## Zr3NiAl3Si2 (space group P-62m)
r2SCAN results
mean Bader atomic volume of zirconium: 14.8 Å³
mean Bader atomic volume of nickel: 23.6 Å³
mean Bader atomic volume of aluminum: 9.6 Å³
mean Bader atomic volume of silicon: 25.5 Å³

## Y<sub>6</sub>Ni<sub>2</sub>Zn (space group Immm, #71)
r2SCAN results
elastic stiffness C44: 26.7 GPa
elastic stiffness C55: 17.0 GPa
elastic stiffness C66: 25.3 GPa

## V<sub>2</sub>RhPt<sub>3</sub> (space group Pmm2, #25)
r2SCAN results
logarithmic volume derivative of the magnetic moment: 4.78
modulus of hydrostatic compression: 249 GPa

## Sc<sub>2</sub>GeSe (space group R-3m, #166)
r2SCAN results
optical dielectric constant (real part, 633 nm): 3.9
ε″(633 nm): 14

## K8Na3Tl13 (space group R-3m), (01-12) surface, ending in half a plane of Na over K
r2SCAN results
half the trace of the surface stress tensor (tensile positive): 0.2 N/m

## filled skutterudite CeFe4P12, holes
r2SCAN + SOC results
remark: The undoped crystal's own electrons and holes change the coefficient by 10 μV/K or more up to 10¹⁹ per cm³ at 600 K and up to 10²⁰ at 900 K, and the second set's often at heavier doping and lower temperature too. Those values hang on the gap, and on giving electrons and holes the same relaxation time. r2SCAN usually makes a gap too narrow
Seebeck coefficient S at T = 300 K and doping concentration 1e+18 cm⁻³: 498 μV/K
Seebeck coefficient S at T = 300 K and doping concentration 1e+19 cm⁻³: 304 μV/K
Seebeck coefficient S at T = 300 K and doping concentration 1e+20 cm⁻³: 141 μV/K
Seebeck coefficient S at T = 300 K and doping concentration 1e+21 cm⁻³: 36 μV/K

## TeSO<sub>4</sub> (space group Cc, #9)
r2SCAN results
largest phonon frequency in the Brillouin zone: 1086 1/cm
highest zone-centre LO frequency: 1085 1/cm
phonon band center: 389 1/cm
Debye temp. (from avg. phonon frequency): 747 K
widest gap in the phonon density of states: 129 1/cm
zero-point vibrational energy: 72.4 meV per atom

## Er<sub>3</sub>Pt (space group Pnma, #62)
r2SCAN results
heat of formation: -0.8 eV/atom

## Sc<sub>2</sub>MnB<sub>6</sub> (space group Pbam, #55)
r2SCAN results
manganese electric field gradient (V<sub>zz</sub>): 7.03 ×10²¹ V/m²
asymmetry parameter η of the Mn EFG tensor: 0.78
modulus of the manganese nuclear quadrupole coupling e²Qq/h: 56.1 MHz
max. NQR freq. (Mn): 15.4 MHz

## amorphous La<sub>20.7</sub>Hf<sub>17.6</sub>O<sub>52.4</sub>N<sub>9.3</sub>
r2SCAN+rVV10 results
remark: a learned potential made the glass
κ<sub>min</sub> (Cahill-Pohl, 300 K): 0.74 W/mK
high-temperature minimum thermal conductivity (Cahill model): 0.80 W/mK
longitudinal elastic wave speed: 4.37 km s⁻¹
shear-wave velocity V<sub>S</sub>: 2.22 km s⁻¹

## wurtzite-stannite Ag<sub>2</sub>HgSnSe<sub>4</sub>
r2SCAN results
atomic volume: 28 A^3/atom
experiment: volume = 27.13 Å³/atom (diffraction)

## Ca<sub>4</sub>IrO<sub>6</sub> (space group R-3c, #167)
r2SCAN results
calculated E<sub>CBM</sub> − E<sub>VBM</sub> in the gapped spin channel: 3.25 eV

## NaBaFe<sub>2</sub>F<sub>9</sub> (space group P2<sub>1</sub>/c, #14)
HSE06 results
largest unsigned sphere-projected magnetic moment among iron sites: 4.07 μB
largest unsigned sphere-projected magnetic moment among fluorine sites: 0.12 μB

## ThOTe(001) (P4/nmm)/BaSnO<sub>3</sub>(100) (Pm-3m) stack
r2SCAN+rVV10 results
interface separation energy: 0.501 J/m²
minimum interfacial distance: 3.14 Å
interface dipole potential: -0.952 eV

## amorphous Al<sub>35.1</sub>Sc<sub>8.8</sub>O<sub>36.4</sub>N<sub>19.6</sub>
r2SCAN+rVV10 results
remark: a learned potential made the glass
density: 3.24 g/cm3

## Hf<sub>2</sub>Zr<sub>6</sub>Fe (space group P-62m, #189)
r2SCAN results
per-atom electron population of the occupied Hf(5d) states: 3.1
normalized first moment of the occupied Hf 5d projected density of states about E<sub>F</sub>: -1.52 eV
per-atom electron population of the occupied Zr(4d) states: 3.1
normalized first moment of the occupied Zr 4d projected density of states about E<sub>F</sub>: -1.61 eV
per-atom electron population of the occupied Fe(3d) states: 6.9
normalized first moment of the occupied Fe 3d projected density of states about E<sub>F</sub>: -1.85 eV

## YRh2Al9 (space group I41/amd)
r2SCAN results
Rh–Al nearest-neighbor distance: 2.58 Å
Y–Al nearest-neighbor distance: 3.27 Å

## Y10Al3Bi3 (space group P-62m)
r2SCAN results
unscreened plasma frequency: 1.57 eV
r.m.s. Fermi speed: 2.17 ×10⁵ m/s
ρ·λ: 47.0 ×10⁻¹⁶ Ω m²
lowest plasma frequency ω<sub>p</sub>: 1.41 eV
ω<sub>p</sub>,max: 1.64 eV
ρλ product along the best axis: 45.5 ×10⁻¹⁶ Ω m²

## Co3NiCu2 (space group Amm2)
r2SCAN results
net magnetic moment μ: 1.0 Bohr magnetons per atom

## Hf<sub>3</sub>Au<sub>4</sub>Si<sub>2</sub> (space group P-62m, #189)
r2SCAN results
hafnium electric field gradient (V<sub>zz</sub>): 5.05 ×10²¹ V/m²
modulus of the hafnium nuclear quadrupole coupling e²Qq/h: 412 MHz
max. NQR freq. (Hf): 83.4 MHz
asymmetry parameter η of the Si EFG tensor: 0.00

## Cs4Ga5Al (space group C2)
r2SCAN results
Bader partial charge averaged over Cs sites: 0.70 e
Bader partial charge averaged over Ga sites: -0.74 e
Bader partial charge averaged over Al sites: 0.91 e

## tetragonal barium molybdate, nickel on the molybdenum site, 1 in 4
HSE06 results
cell length a: 5.601 Å
c-axis lattice parameter: 12.90 Å
average distance from the dopant site to its 4 nearest neighbors: 1.723 Å
relative change in mean atomic volume: 0.014 %

## RuB<sub>2</sub>(110) (Pmmn)/Sb<sub>2</sub>S<sub>3</sub>(100) (Pnma) contact
r2SCAN+rVV10 with HSE06 band edges results
remark: this method failed a lab check: a barrier's change between two metals on one substrate
Schottky barrier Φ<sub>n</sub>: 0.61 eV
Schottky barrier Φ<sub>p</sub>: 1.17 eV

## Ti2O3 (space group Im-3m)
r2SCAN results
heat of formation: -3.1 eV/atom
experiment: Ti2O3 (α, R-3c): formation enthalpy = -1520 kJ/mol (298 K)

## Zr<sub>2</sub>CoCu (space group P4/mmm, #123)
r2SCAN results
saturation magnetisation μ_0M_s: 0.065 T
P(E<sub>F</sub>): 7 %

## AlB<sub>3</sub>P<sub>2</sub>Sb<sub>2</sub> (space group Cmm2, #35), at 3 GPa
r2SCAN results
atomic volume: 17 A^3/atom

## Ca<sub>3</sub>Ga<sub>5</sub> (space group Cmcm, #63)
r2SCAN + SOC results
remark: The undoped crystal's own electrons and holes change the coefficient by 10 μV/K or more up to 10²¹ per cm³ at 300 K, up to 10²¹ at 600 K and up to 10²¹ at 900 K, and the second set's often at heavier doping and lower temperature too. Those values hang on the overlap, and on giving electrons and holes the same relaxation time. r2SCAN can close a real gap. HSE06 gives these bands no gap
σ/τ at zero doping and T = 300 K: 170 ×10¹⁸ per Ω m s
σ/τ at zero doping and T = 600 K: 170 ×10¹⁸ per Ω m s
σ/τ at zero doping and T = 900 K: 170 ×10¹⁸ per Ω m s

## Mg<sub>3</sub>FeAl<sub>8</sub>Si<sub>10</sub>O<sub>36</sub> (space group C2, #5)
r2SCAN+U results
net magnetic moment μ: 0.1 Bohr magnetons per atom

## Ca<sub>2</sub>AuGa<sub>3</sub> (space group Cm, #8)
r2SCAN results
elastic stiffness C11: 107 GPa
elastic stiffness C12: 44.1 GPa
elastic stiffness C13: 30.5 GPa
elastic stiffness C22: 123 GPa
elastic stiffness C23: 47.3 GPa
elastic stiffness C33: 104 GPa

## Li<sub>3</sub>N (lithium nitride) (space group P6/mmm, #191)
vdW-DF2 results
heat of formation: -0.6 eV/atom
experiment: formation enthalpy = -165 kJ/mol (298 K, Kubaschewski thermochemical tables)

## Y3InN (space group Pm-3m), +1.5% biaxial strain in the (001) plane
BEEF-vdW results
lowest zone-centre optic mode frequency (negative when imaginary): 107.8 1/cm

## IrPtGe<sub>6</sub>S<sub>2</sub> (space group P-1, #2)
r2SCAN results
mean Bader atomic volume of iridium: 22.2 Å³
mean Bader atomic volume of platinum: 22.6 Å³
mean Bader atomic volume of germanium: 17.1 Å³
mean Bader atomic volume of sulfur: 22.7 Å³